B3LYP run on GaB4P4Sb (space group I-4), neutral Sb on the P site, supercell size: 30 atoms finished: computed largest E_g near the Fermi energy = 2.154 eV, computed energy gap between occupied and unoccupied states = 2.154 eV
HSE06+D3(BJ) run on AuInTe2 (space group Pbcn) finished: computed largest E_g near the Fermi energy = 1.736 eV, computed energy gap between occupied and unoccupied states = 1.736 eV
HSE06 run on BaHfN2 (space group P4/nmm) finished: computed largest E_g near the Fermi energy = 2.285 eV, computed energy gap between occupied and unoccupied states = 2.285 eV; vs experimental value: band gap = 2.17 eV (polycrystal, optical absorption edge)
HSE06 run on chalcopyrite CuInS2 (space group I-42d), Gd substitutional on In, on 1 of 8 sublattice sites finished: computed largest E_g near the Fermi energy = 1.446 eV, computed energy gap between occupied and unoccupied states = 1.446 eV, total magnetization of the cell = 7 μB, largest on-site spin moment = 7.023 μB; vs experimental value: undoped CuInS2 (chalcopyrite, I-42d): band gap = 1.6 eV (single crystal, optical absorption)
r2SCAN+rVV10 run on scrutinyite (PbO2), Sc substitutional on Pb, on 1 of 8 sublattice sites finished: computed largest E_g near the Fermi energy = 0.352 eV, computed energy gap between occupied and unoccupied states = 0.352 eV; vs experimental value: undoped PbO2 (β, P42/mnm): optical gap = 1.7 eV
r2SCAN+D4 run on In2GaAl3N6 (space group Pm), neutral interstitial N, supercell size: 24 atoms finished: computed largest E_g near the Fermi energy = 0.759 eV, computed energy gap between occupied and unoccupied states = 0.759 eV
RS-DDH run on NaCaLuH6 (space group P-6), neutral O interstitial, 54-atom cell finished: computed largest E_g near the Fermi energy = 4.897 eV, computed energy gap between occupied and unoccupied states = 4.897 eV
optPBE-vdW run on Tl4ZrS4 (space group C2/m) finished: computed largest E_g near the Fermi energy = 1.216 eV, computed energy gap between occupied and unoccupied states = 1.216 eV